DFT results

Formula	Symmetry	Case	measured	Functional	Remark	Computed energy gap [eV]
α-zirconium nitride bromide	-	-	-	DD-r²SCANH with spin-orbit coupling	-	3.50
cubic barium fluoride	Fm-3m	-	band gap = 11.0 eV (cubic fluorite)	GLLB-SC	-	12.67
Nb2CGa	P63/mmc	in the Nb2CP lattice	-	r²SCAN	-	0.00
YSnSbO6	P42nm	-	-	HSE	-	3.45
Pb3PdO4	P4mm	-	-	HSE06+D3	-	1.37
cubic boron arsenide	-	+4.5% [111] uniaxial strain	unstrained BAs (F-43m): band gap = 1.8 eV (approximate value)	GW (G₀W₀@PBEsol)	-	1.58
NbRuP	Pnma	-	-	r²SCAN	-	0.00
alpha-NaFeO2-type potassium bismuth sulfide	-	-	band gap = 1.55 eV (powder, diffuse reflectance)	HSE	-	2.11
ordered Rb0.5Li0.5GeI3	R3	-	-	HSE	-	2.76
NaPrF4	P3	-	-	r²SCAN+rVV10	4f levels left out	8.28
PbSnO3	R3c	-	PbSnO3 (Fd-3m): band gap = 2.8 eV (powder, UV-vis diffuse reflectance)	HSE	-	2.80
niobium oxytriiodide	C2	-	-	HSE	-	1.56
half-Heusler titanium cobalt antimonide	F-43m	biaxially strained by +1.2% in the (001) plane	-	GW (G₀W₀@PBE)	-	1.38
B1 calcium sulfide	-	-	band gap = 4.41 eV	HSE06@PBE	-	3.50
w-BN	P63mc	+3% shear strain between [1-100] and [0001]	unstrained BN (hexagonal, P63/mmc): band gap = 5.95 eV (single crystal, direct, estimated from experiment)	GW (G₀W₀@PBE)	-	6.69
ScAl	Cmcm	-	-	r²SCAN	-	0.00
1T-TiTe2	P-3m1	-	band gap = 0 eV (metallic, no gap)	optB88-vdW	-	0.00
NbSbO4	Cc	-	NbSbO4 (Pna21): band gap = 3.1 eV (powder)	HSE	-	3.66
silver	-	uniaxial ε_[001] = +2%, ε⊥ = 0	unstrained Ag (Fm-3m): band gap = 0 eV (a metal, no gap)	GGA-PBE	-	0.00
Y2PtZn	P4/mmm	biaxially strained by +0.5% in the (001) plane	-	GGA-PBE	-	0.00
thallium(III) chloride	Pnnm	-	-	HSE	-	2.44
α-cesium chloride	Pm-3m	-	band gap = 8.3 eV	HSE06@PBE	-	6.64
KTlCuCl3	Cmcm	-	-	HSE	-	3.14
TaWMo	Fmm2	(010) surface, 11.5 Å film	-	LDA	-	0.00